Calculated properties

formula  space group  method  remark  magnetization M [μB/atom]  measured
hexagonal SrPd9Sn2P3  #194  DFT-r2SCAN  -  0.00  -
K2O  Fm-3m  HSE06+D3  -  0.00  -
antiperovskite Co3CuN  -  DFT-PBE  -  0.85  -
monoclinic Gd2FeSc2Cl4  #9  DFT-r2SCAN  the magnetic order is undecided  0.00  -
triclinic NH4Se2Cl3  #2  r²SCAN+D4  -  0.00  -
triclinic Li3SrTaO5  #2  DFT-r2SCAN  -  0.00  -
KLiNiF6  F-43m  r²SCAN+U  -  0.00  -
baddeleyite-type TiO2  #14  r²SCAN+rVV10  -  0.00  -
orthorhombic Pr2SnS5  #55  DFT-r2SCAN  4f moments left out  0.00  -
tetragonal CeAuSb2  #129  DFT-r2SCAN  -  0.21  saturation moment per atom = 0.4125 μB (single crystal, in a saturating field, along c, 1.5 K, vibrating sample magnetometry up to 30 T)
cubic Nd2ZnAl  #225  DFT-r2SCAN  4f moments left out  0.00  -
Pd2GaSi  P63/mmc  DFT-r2SCAN  -  0.00  -
trigonal AgMgInCl6  #149  optB86b-vdW  -  0.00  -
Li2Mg4Ni9P3  P-3m1  DFT-r2SCAN  -  0.00  -
rhombohedral Ba2TeI2  #166  r²SCAN+rVV10  -  0.00  -
tetragonal Hf2CuGaSb2  #115  r²SCAN+rVV10  -  0.00  -